Simulation summary

Sr4TiCoO8 (#65) by DFT-r2SCAN (remark: doubtful: the cell may not be fully relaxed) -> lattice constant a 5.408 Å, lattice constant b 12.52 Å, lattice constant c 5.404 Å, shortest distance from Co to its first shell of neighbours 1.879 Å, longest distance from Co to its first shell of neighbours 1.920 Å
SrCd2Sb2 (#164) by r2SCANh -> lattice constant a 4.744 Å, lattice constant c 7.874 Å [measured: a = 4.709, c = 7.822 Å (diffraction)]
NaLaS2O8 (#2) by DFT-PBEsol -> lattice constant a 6.420 Å, lattice constant b 6.739 Å, lattice constant c 7.087 Å
BiSbTe5 (Cm), -2% uniaxial strain along [010] by r2SCAN+D3(BJ) -> lattice constant a 15.37 Å, lattice constant b 4.115 Å, lattice constant c 9.297 Å, density 6.123 g/cm³, mean distance to the nearest neighbour 2.923 Å, shortest distance from Sb to its first shell of neighbours 2.858 Å
YAlO3 (R-3c) by DFT-HSE06 -> lattice constant a 5.253 Å, lattice constant c 12.62 Å, density 5.415 g/cm³, mean distance to the nearest neighbour 1.956 Å, shortest distance from Al to its first shell of neighbours 1.887 Å, longest distance from Al to its first shell of neighbours 1.887 Å [measured: YAlO3 (orthorhombic, Pnma): density 5.35 g/cm³ (single crystal, undoped)]
Nb4Mo5 (#164), Ti incorporated on the Nb sublattice (next to 8 Mo and 6 Nb), 1 of 16 replaced by DFT-r2SCAN -> lattice constant a 4.527 Å, lattice constant c 8.377 Å, mean distance from the doped site to its 14 nearest neighbours 2.962 Å, change in volume per atom -0.347 %
CaIr4Zn8 (#139) by DFT-r2SCAN -> lattice constant a 8.546 Å, lattice constant c 5.576 Å
Ba4SrB3N6 (#229) by DFT-PBEsol -> lattice constant a 7.930 Å
Hf2Co2Zn (P4/mbm) by DFT-r2SCAN -> lattice constant a 6.911 Å, lattice constant c 3.199 Å, density 11.74 g/cm³, mean distance to the nearest neighbour 2.559 Å
Au3SnBi2 (#139) by DFT-r2SCAN -> lattice constant a 4.122 Å, lattice constant c 17.52 Å, density 12.58 g/cm³, mean distance to the nearest neighbour 2.870 Å
Cd7Se6Te (#160) by DFT-r2SCAN -> lattice constant a 4.380 Å, lattice constant c 75.10 Å
Mo3RuIrPt (#38) by DFT-r2SCAN -> lattice constant a 8.947 Å, lattice constant b 2.760 Å, lattice constant c 14.46 Å, density 14.45 g/cm³, mean distance to the nearest neighbour 2.727 Å, shortest distance from Pt to its first shell of neighbours 2.750 Å
SrMnSO6 (#149) by DFT-PBEsol -> lattice constant a 4.763 Å, lattice constant c 5.323 Å, density 4.297 g/cm³, mean distance to the nearest neighbour 1.787 Å
Sr2Cu4ZnSi3 (#21), As incorporated on the Si sublattice (4-fold site), 1 of 9 replaced by DFT-r2SCAN -> lattice constant a 5.949 Å, lattice constant b 5.947 Å, lattice constant c 9.931 Å, mean distance from the doped site to its 4 nearest neighbours 2.523 Å, change in volume per atom 0.584 %
Ti2GaGe3 (#38), under biaxial strain of +2.4% in the (001) plane by DFT-r2SCAN -> lattice constant a 3.756 Å, lattice constant b 3.747 Å, lattice constant c 13.98 Å, density 6.469 g/cm³, mean distance to the nearest neighbour 2.654 Å, shortest distance from Ge to its first shell of neighbours 2.610 Å
ordered In0.75Ga0.25As0.75Sb0.25 (#6), uniaxial strain ∥ [001]: -1.5% by DFT-r2SCAN -> lattice constant a 7.486 Å, lattice constant b 4.340 Å, lattice constant c 7.402 Å, density 5.547 g/cm³, mean distance to the nearest neighbour 2.582 Å, shortest distance from Sb to its first shell of neighbours 2.626 Å
Hf2TiSSe5 (#8), under 1.5 GPa by r2SCAN+D3(BJ) -> lattice constant a 13.45 Å, lattice constant b 3.643 Å, lattice constant c 8.664 Å, density 6.750 g/cm³, mean distance to the nearest neighbour 2.559 Å, shortest distance from Se to its first shell of neighbours 2.547 Å
TaRu3Si2 (#123) by DFT-r2SCAN -> lattice constant a 2.913 Å, lattice constant c 9.492 Å, density 11.14 g/cm³, mean distance to the nearest neighbour 2.538 Å
perovskite KNiF3 by BLYP -> lattice constant a 4.098 Å [measured: a = 4.012 Å (perovskite, cubic or pseudocubic cell)]
Y2ZrO5 (#15) by DFT-r2SCAN -> lattice constant a 11.77 Å, lattice constant b 5.517 Å, lattice constant c 7.663 Å
RhSn2 (Cmce) by DFT-r2SCAN -> lattice constant a 12.31 Å, lattice constant b 6.330 Å, lattice constant c 6.318 Å, density 9.186 g/cm³, mean distance to the nearest neighbour 2.759 Å, shortest distance from Rh to its first shell of neighbours 2.751 Å [measured: RhSn2 (CoGe2 type): density 9.39 g/cm³ (low-temperature form)]
TaSi3C4 (#156), Mo incorporated on the Si sublattice (site 2 of 3), 1 of 12 replaced by DFT-PBEsol -> lattice constant a 3.153 Å, lattice constant c 10.63 Å, mean distance from the doped site to its 4 nearest neighbours 2.015 Å, change in volume per atom 1.184 %
Nb3Se5Cl7 (#11) by BEEF-vdW -> lattice constant a 8.316 Å, lattice constant b 12.807 Å, lattice constant c 8.393 Å, cell angle β 106.43 degrees
K2AuBr5 (#107) by DFT-HSE06 -> lattice constant a 7.862 Å, lattice constant c 8.953 Å, density 4.049 g/cm³, mean distance to the nearest neighbour 2.827 Å, mean distance from Au to its 4 nearest neighbours 2.469 Å